DFT results

At the HSE06 level, lithium aluminum diselenide [R-3m] shows a computed smallest direct gap of 2.878 eV. In experiments on LiAlSe2 (Pna21), the band gap is 3.6 eV (powder, optical band gap).
According to SCAN, ZnInAsSe [R3m] (ε_biax = +3% in the (0001) plane) has a computed smallest direct gap of 0.401 eV.
At the DD-RSH-CAM level, RbMgAgTe2 [I-4m2] shows a computed smallest direct gap of 2.807 eV.
At the r²SCAN0 level, CuAlTe2 [I-42d] shows a computed smallest direct gap of 3.186 eV. Experimentally, it has a band gap of 2.06 eV (chalcopyrite, 300 K).
According to GW (G₀W₀@PBEsol), Ca2GeF8 [C2/m] (in the Sr2GeF8 lattice) has a computed smallest direct gap of 9.377 eV.
According to r2SCAN, Cu2ZnCdGa2S6 [P1] (-1.2% biaxial strain in the (001) plane) has a computed smallest direct gap of 0.844 eV.
According to HSE06, hexagonal yttrium sesquioxide [P-3m1] (-3% uniaxial deformation along [11-20], cell otherwise fixed) has a computed smallest direct gap of 6.213 eV, a hole mass (harmonic mean over directions) of 0.874 m_e, an energy relative to the unstrained cell of 10.98 meV/atom and a uniaxial stress, positive in tension of -8.629 GPa. When unstrained Y2O3 (cubic, Ia-3) is measured, the band gap is 5.6 eV.
According to MS2, Hg2PbSiP4 [I-4] has a computed smallest direct gap of 0.213 eV.
According to B3PW91, BiF3 [Cmcm] has a computed smallest direct gap of 6.818 eV.
At the PBEsol+D3 level, MgHgZnCdTe4 [Cm] shows a computed smallest direct gap of 0.789 eV.
At the HSE06 level, Lu2Pt2O7 [Fd-3m] (ε_biax = -2.4% in the (111) plane) shows a computed smallest direct gap of 3.734 eV and a median energy of the optical transitions of 7.906 eV.
According to PBEsol, Ta2O5 [C2/m] has a computed smallest direct gap of 3.298 eV. As measured, Ta2O5 (Amm2) has a band gap of 4.0 eV (powder, diffuse reflectance).
According to HSE06, TlTeS [P1] has a computed smallest direct gap of 1.655 eV and a hole mass (harmonic mean over directions) of 0.404 m_e.
At the HSE06 level, B3GaAs4 [P3m1] shows a computed smallest direct gap of 0.894 eV.
According to HSE06, LaIrH6 [R-3m] (-2.4% biaxial strain in the (11-20) plane) has a computed smallest direct gap of 3.867 eV.
According to HSE06, Na3ClI2 [Imm2] has a computed smallest direct gap of 4.628 eV.
At the B3PW91 level, lead(II) metasilicate [Pm-3m] shows a computed smallest direct gap of 4.688 eV.
According to HSE06@PBE, Sn2Ge2SeTe3 [Cm] (+1.5% [010]/[001] shear strain) has a computed smallest direct gap of 0.745 eV.
At the B3LYP level, CN [Pnnm] (uniaxial [010] strain of -1%) shows a computed smallest direct gap of 6.539 eV, an energy relative to the unstrained cell of 0.959 meV/atom and a uniaxial stress, positive in tension of -4.984 GPa.